DFT results

Calculations on PbNa2RbF8 (P2/m, No. 10) with r²SCAN yield an effective mass of conduction electrons along a direction inclined 3° to the reciprocal lattice vector a* of 16 m_0 and a me* (3° from [001]) of 50 m_0. With r²SCAN, we obtain for a (001) slab of TiCu4S4 (I-42m, No. 121) (top layer Cu, then 2 S) an energy of filled surface states above the top of the valence band of 0.38 eV and a half the trace of the surface stress tensor (tensile positive) of -0.9 N/m. With r²SCAN, we obtain for CuLi3S2 (Ibam, No. 72) an absolute value of the nuclear quadrupole coupling constant of sulfur of 7.26 MHz and a maximum sulfur nuclear quadrupole resonance (NQR) frequency of 3.63 MHz. With r2SCAN+rVV10, we obtain for Sn11AsS24 (R-3, No. 148) a crystal density of 4.33 g/cm³, an energy above the convex hull of competing phases of 24 meV per atom and a crystal binding energy relative to isolated atoms of 3.66 eV/atom. Calculations on ThTl2As2O6 (C2/m, No. 12) with r2SCAN+rVV10 shifted to the HSE06 gap yield a photon energy at which the direct absorption coefficient reaches 1 μm⁻¹ of 4.05 eV, a theoretical onset energy in excess of the band gap Eg of 0.60 eV, a photon energy at which the direct absorption coefficient reaches 10 μm⁻¹ of 4.68 eV, a 589 nm absorption coefficient due to k-conserving transitions of 0.00 per μm and a theoretical maximum power conversion efficiency of a 0.5 μm thick solar cell from direct absorption of 0.2 %. Calculations on NpPbK2Cl8 (P2/m, No. 10) with r2SCAN+U yield a Np magnetic moment of 2.87 μ_B. With r2SCAN+rVV10 with HSE06 band edges, we obtain for the Se vacancy in epsilon-InSe (2i site at (2/3, 1/3, 0.16)) a (0/-1) CTL above the VBM of 1.03 eV and a (0/-1) CTL below the CBM of 0.12 eV. With PET-OMat-S (machine-learned potential), we obtain for GaFe8 (I4/mmm, No. 139) a Voigt–Reuss–Hill shear modulus of 70.64 GPa, an aggregate Young's modulus Y (VRH) of 179.4 GPa, a c11 of 189.6 GPa, a c12 of 109.3 GPa, a c13 of 96.99 GPa and a c33 of 182.8 GPa. Calculations on Ca8P5H (I-4, No. 82) with r2SCAN shifted to the HSE06 gap yield a long-wavelength refractive index of 2.68, an electronic contribution to the dielectric constant of 7.20, a n at 589 nm of 3.09, a static electronic birefringence of 0.046, a birefringence Δn at 589 nm of 0.080 and a photon energy at which the direct absorption coefficient reaches 1 μm⁻¹ of 2.46 eV. With r²SCAN, we obtain for Pd3BaF9 (C222_1, No. 20) a crystal density of 5.04 g/cm³. With r2SCAN + spin-orbit coupling, we obtain for electrons in Cu2MgO4 (I41/a) (remark: The undoped crystal's own electrons and holes change the coefficient by 10 μV/K or more up to 10¹⁹ per cm³ at 900 K, and the second set's often at heavier doping and lower temperature too. Those values hang on the gap, and on giving electrons and holes the same relaxation time. r2SCAN usually makes a gap too narrow) a maximum PF/τ at 300 K of 6.5 ×10¹⁰ W/(m K² s), a maximum PF/τ at 600 K of 16 ×10¹⁰ W/(m K² s) and a maximum PF/τ at 900 K of 25 ×10¹⁰ W/(m K² s). With r²SCAN, we obtain for Ga2CuPt4Y (R-3m, No. 166) an interband imaginary permittivity ε″ at 3 eV of 11 and an interband imaginary permittivity ε″ at 5 eV of 6.5. Calculations on zircon-type TbAsO4 with r²SCAN yield a G of 59 GPa and a modulus of elasticity of 156 GPa. Calculations on electrons in the conduction band of RuPSe (P2_1/c, No. 14) with r2SCAN + spin-orbit coupling (remark: The undoped crystal's own electrons and holes change the coefficient by 10 μV/K or more up to 10¹⁹ per cm³ at 600 K and up to 10²⁰ at 900 K, and the second set's often at heavier doping and lower temperature too. Those values, of which some even have their sign reversed, hang on the gap, and on giving electrons and holes the same relaxation time. r2SCAN usually makes a gap too narrow. HSE06 gives these bands a gap of 0.81 eV) yield a thermoelectric power (TEP) at 900 K with doping of 1e+18 per cubic centimetre of 78 μV K⁻¹, a thermoelectric power (TEP) at 900 K with doping of 1e+19 per cubic centimetre of 24 μV K⁻¹, a thermoelectric power (TEP) at 900 K with doping of 1e+20 per cubic centimetre of -250 μV K⁻¹ and a thermoelectric power (TEP) at 900 K with doping of 1e+21 per cubic centimetre of -163 μV K⁻¹. With r²SCAN, we obtain for Ba6InSn2 (Immm) a Ba 5p orbital occupancy per atom of 6.0, a mean energy of the filled barium 5p states measured from the Fermi level of -14.22 eV, an In 5s orbital occupancy per atom of 1.7, a mean energy of the filled indium 5s states measured from the Fermi level of -4.60 eV, an In 5p orbital occupancy per atom of 3.3 and a mean energy of the filled indium 5p states measured from the Fermi level of -0.54 eV. With HSE, we obtain for tetragonal WCaO4 (pressurized to 12 GPa) (remark: without LO-TO splitting) a highest phonon wavenumber at q = 0 (without LO–TO splitting) of 974 1/cm. In the lab, WCaO4 (scheelite, I41/a) at ambient pressure shows a highest zone-centre phonon of 912 cm⁻¹ (quoted from earlier observation). With r2SCAN+rVV10, we obtain for Tl2Ag2ZrSe4 (C2/m) an average Bader volume of Tl of 29.1 Å³, an average Bader volume of Ag of 18.5 Å³, an average Bader volume of Zr of 13.9 Å³ and an average Bader volume of Se of 28.6 Å³. Calculations on Zn4Ag2Pd2Ba3 (P-3m1, No. 164) with r²SCAN yield a spectral width of the indefinite-permittivity range of 0.00 eV and a ⟨ε2^inter⟩ (800–2500 nm) of 26. With r2SCAN shifted to the HSE06 gap, we obtain for WZrBaN4 (P2_1/m, No. 11) a photon energy at which the direct absorption coefficient reaches 1 μm⁻¹ of 2.89 eV, a theoretical onset energy in excess of the band gap Eg of 0.05 eV, a photon energy at which the direct absorption coefficient reaches 10 μm⁻¹ of 3.76 eV, a 589 nm absorption coefficient due to k-conserving transitions of 0.00 per μm and a theoretical maximum power conversion efficiency of a 0.5 μm thick solar cell from direct absorption of 4.8 %. Calculations on Al2Pt9Sc (P4/mmm, No. 123) with r²SCAN yield a formation enthalpy of -0.9 eV/atom. With r²SCAN, we obtain for Ti2KCs5O7 (P-1, No. 2) a cell volume per atom of 23 Å³ per atom. With r²SCAN, we obtain for PrBe13 (Fm-3c) a bulk modulus of 110 GPa. Calculations on NaPbBiBr6 (P-31c) with r2SCAN+rVV10 yield an E_hull of 27 meV per atom, a crystal binding energy relative to isolated atoms of 2.83 eV/atom, a crystal density of 5.02 g/cm³ and a ΔHf (incl. SOC) of -1.016 eV/atom. With HSE12s, we obtain for γ′-AlNi3 (Pm-3m, No. 221) an electronic density of states near the Fermi level (within about 0.2 eV) of 0.289 states/eV per atom, a near-EF spin polarization of -5.05 % and a largest local spin magnetic moment μ_spin of 0.690 μ_B. Measurements on it find an ordered moment of 0.075 μB (cubic Cu3Au type (L1_2), for Ni, magnetisation).